{"compound": "KMg2SbTe", "space_group": "Pnma, #62", "method": "HSE06+D3", "calculated band gap [eV]": 1.94}
{"compound": "CdNpTiO6", "space_group": "P-31c", "method": "r2SCAN+U", "calculated band gap [eV]": 2.39}
{"compound": "Na4YNp3Se8", "space_group": "R-3m, #166", "method": "HSE06 hybrid DFT", "calculated band gap [eV]": 1.67}
{"compound": "CuNiPtO4", "space_group": "Imma", "method": "HSE06 hybrid DFT", "calculated band gap [eV]": 1.11}
{"compound": "NbRuRhAl", "space_group": "I-4m2, #119", "method": "r2SCAN meta-GGA", "calculated band gap [eV]": 0.00}
{"compound": "Rb2TeBr2Cl2I2", "space_group": "C2/m, #12", "system": "-1.5% uniaxial deformation along [010]", "method": "rVV10", "calculated band gap [eV]": 1.91}
{"compound": "orthorhombic Ca3Mn2O7", "space_group": "Cmc21, #36", "method": "HSE06 hybrid DFT", "calculated band gap [eV]": 2.67, "experiment": "band gap = 1.29 eV (polycrystal, 295 K, diffuse reflectance)"}
{"compound": "ZnAlAsO", "space_group": "Pca21, #29", "method": "evGW@r2SCAN", "calculated band gap [eV]": 1.80}